DFT results

As measured, ZrSiTe (P4/nmm) has a bulk modulus of 40.9 GPa (single crystal, high-pressure single-crystal X-ray diffraction).
Task: estimate the DFT-LDA result for tetragonal ZrSiTe (P4/nmm).
Answer: bulk modulus 81 GPa

Task: estimate the GGA-PBEsol result for the (11-20) surface of Hf2AsP (P63/mmc) (7.4 Å film).
Answer: surface energy 1.89 J/m²

Task: estimate the r²SCAN result for orthorhombic ordered ScSe₀.₂S₀.₈ (011) (Immm) (a half layer of Se termination above Sc).
Answer: tensile surface stress averaged over directions 1.6 N/m

Q: What does r2SCAN with HSE06 band edges give for Ge on In's site in bixbyite In2O3 (Ia-3) (site 8a at 0 0 0) (remark: further charges may be stable)?
A: The transition level below conduction band (+1/0) is 0.03 eV.

Q: What does r²SCAN give for tetragonal SrZn₄Sn₃ (P4/mmm)?
A: The nearest neighbours (Zn–Sn) is 2.72 Å and the nearest neighbours (Sr–Zn) is 3.60 Å.

Task: estimate the GGA-PBEsol result for rhombohedral PbBi₂SnO₆ (R3).
Answer: mean electron mass 0.82 electron masses

Q: What does r2SCAN with spin–orbit coupling give for orthorhombic Fe₂Co₅Ge (Pbam)?
A: The spin magnetisation is 1.75 T.

Q: What does r²SCAN give for rhombohedral La₄AgGa₂ (R3̄m)?
A: The states at the Fermi level per eV per atom of its element (La 5d) is 1.15, the states at the Fermi level per eV per atom of its element (La 4f) is 0.097, the states at the Fermi level per eV per atom of its element (Ag 4d) is 0.10, the states at the Fermi level per eV per atom of its element (Ga 4s) is 0.032 and the states at the Fermi level per eV per atom of its element (Ga 4p) is 0.72.

Q: What does r2SCAN+rVV10 give for K3LiSe2 (Ibam)?
A: The electron mass (along a) is 0.30 m_e, the electron mass (along b) is 0.34 m_e and the electron mass (along c) is 0.36 m_e.

Task: estimate the r²SCAN result for TiWAl (P63/mmc).
Answer: theoretical band gap 0.00 eV

Q: What does r²SCAN give for tetragonal ErCoC (P4₂/mmc)?
A: The bulk modulus is 142 GPa.

Task: estimate the r²SCAN result for cubic Li₂PtGe (F4̄3m).
Answer: bulk modulus 99 GPa

Task: estimate the r²SCAN result for tetragonal BaPt₂Zn₉ (I4₁/amd).
Answer: field gradient Vzz (Ba) 0.96 ×10²¹ V/m², field gradient's asymmetry (Ba) 0.00, quadrupole coupling size (Ba) 5.49 MHz and highest NQR line (Ba) 2.74 MHz

Q: What does r2SCAN with spin–orbit coupling give for Ca2Ta2VO8 (C2/c)?
A: The orbital moments (spins along b, V) is -0.031 μB.

Task: estimate the r²SCAN result for orthorhombic Ti₂VC₃ (Immm).
Answer: shear modulus 210 GPa and Young's modulus 505 GPa

Q: What does r²SCAN give for Ba4MnPa3O12 (Im-3m)?
A: The states at Fermi level with spin-orbit coupling is 0.65 per eV per atom.